{"formula": "Yb3Co", "sg": "Pnma", "xc": "DFT-r2SCAN", "E_form [eV per atom]": 0.05}
{"formula": "rhombohedral Tl₃Y₃TiS₈", "sg": "R-3m", "xc": "r2SCAN+rVV10", "E_form [eV per atom]": -1.65}
{"formula": "KCu3S2", "sg": "R-3m", "xc": "DFT (LDA)", "remark": "doubtful: it includes the strain energy of another functional's geometry", "E_form [eV per atom]": -0.39}
{"formula": "hexagonal InZr₄N₃", "sg": "P6₃/mmc", "xc": "DFT-PBEsol", "E_form [eV per atom]": -1.59}
{"formula": "trigonal La₃LuSc₂O₉", "sg": "P3m1", "xc": "DFT-HSE06", "E_form [eV per atom]": -3.51}
{"formula": "PuNi3-type YNi₃", "xc": "DFT-r2SCAN", "E_form [eV per atom]": -0.35}
{"formula": "rhombohedral In₃Ga₂Al₂P₇", "sg": "R3m", "xc": "MS2", "remark": "doubtful: it includes the strain energy of another functional's geometry", "E_form [eV per atom]": -0.40}
{"formula": "cubic Ta₄GeSn₃", "sg": "P-43m", "xc": "mBEEF", "E_form [eV per atom]": 1.55}
{"formula": "monoclinic Cu₂Ag₂Au₅", "sg": "C2/m", "xc": "DFT-r2SCAN", "E_form [eV per atom]": -0.02}
{"formula": "trigonal MgPb₃Sn₂S₆", "sg": "P3m1", "xc": "DFT-r2SCAN", "E_form [eV per atom]": -0.73}
{"formula": "monoclinic CaAlSiO₄F", "sg": "C2/c", "xc": "r2SCANh", "E_form [eV per atom]": -3.46, "measured": "formation enthalpy = -2728 kJ/mol (298.15 K, thermodynamic retrieval using the calorimetric entropy)"}
{"formula": "orthorhombic CuPSe", "sg": "Pnma", "xc": "DFT-HSE06", "remark": "doubtful: it includes the strain energy of another functional's geometry", "E_form [eV per atom]": -0.20}
{"formula": "monoclinic La₂Ru₂In", "sg": "C2/c", "xc": "DFT-r2SCAN", "E_form [eV per atom]": -0.38}
{"formula": "tetragonal SnGe₇C₂", "sg": "I-4m2", "xc": "DFT-PBEsol", "E_form [eV per atom]": 0.53}
{"formula": "orthorhombic SrCa₃Pd₄P₄", "sg": "Pmm2", "xc": "MACE-MPA-0 (machine-learned potential)", "E_form [eV per atom]": -1.02}
{"formula": "cubic TaAl₃", "sg": "Pm-3m", "xc": "LAK", "E_form [eV per atom]": -0.19, "measured": "TaAl3 (I4/mmm): formation enthalpy = -26.1 kcal/mol (298 K)"}
{"formula": "monoclinic Na₂HfSnTe₄", "sg": "P2/m", "xc": "r2SCAN+rVV10", "E_form [eV per atom]": -0.87}
{"formula": "Lu2Zn2O5", "sg": "P63/mmc", "xc": "DFT-r2SCAN", "E_form [eV per atom]": -2.71}
{"formula": "CuCrO3", "sg": "P-1", "xc": "r2SCAN+U", "E_form [eV per atom]": -1.49}
{"formula": "monoclinic Y₄Ni₃Pt", "sg": "Pm", "xc": "DFT-r2SCAN", "E_form [eV per atom]": -0.62}
{"formula": "ZrPd3In2", "sg": "P-3m1", "xc": "DFT-r2SCAN", "E_form [eV per atom]": -0.68}
{"formula": "TlFe(PO4)2", "sg": "C2/m", "xc": "r2SCAN+U", "E_form [eV per atom]": -2.04}
{"formula": "Rb2LiNp2S6", "sg": "C2/m", "xc": "r2SCAN+rVV10", "E_form [eV per atom]": -1.61}
{"formula": "orthorhombic CrIr₅", "sg": "Cmmm", "xc": "DFT-r2SCAN", "remark": "doubtful: it includes the strain energy of another functional's geometry", "E_form [eV per atom]": -0.14}
{"formula": "cubic perovskite BaNbO₃", "sg": "Pm-3m", "xc": "DFT-HSE06", "E_form [eV per atom]": -2.90}
{"formula": "hexagonal AgCo₇", "sg": "P-6m2", "xc": "BEEF-vdW", "remark": "doubtful: it includes the strain energy of another functional's geometry", "E_form [eV per atom]": 0.21}
{"formula": "hexagonal Zr₄AuC₂P", "sg": "P-6m2", "xc": "DFT-r2SCAN", "E_form [eV per atom]": -1.00}
{"formula": "tetragonal Mn₂Pd₄GaSb", "sg": "P4/mmm", "xc": "DFT-r2SCAN", "E_form [eV per atom]": -0.52}
{"formula": "rhombohedral Al₅SeP₄", "sg": "R-3m", "xc": "PET-MAD-S 1.6 (machine-learned potential)", "E_form [eV per atom]": -0.50}
{"formula": "Y5SiSe4", "sg": "I4/m", "xc": "DFT (LDA)", "E_form [eV per atom]": -1.77}
{"formula": "Heusler Co₂VGa", "xc": "revPBE+D3", "E_form [eV per atom]": -0.36, "measured": "formation enthalpy = -113.6 kJ/mol (powder, 298 K, high-temperature direct synthesis calorimetry)"}
{"formula": "orthorhombic Nb₃VO₈", "sg": "Pmmm", "xc": "DFT (LDA)", "remark": "doubtful: it includes the strain energy of another functional's geometry", "E_form [eV per atom]": -2.92}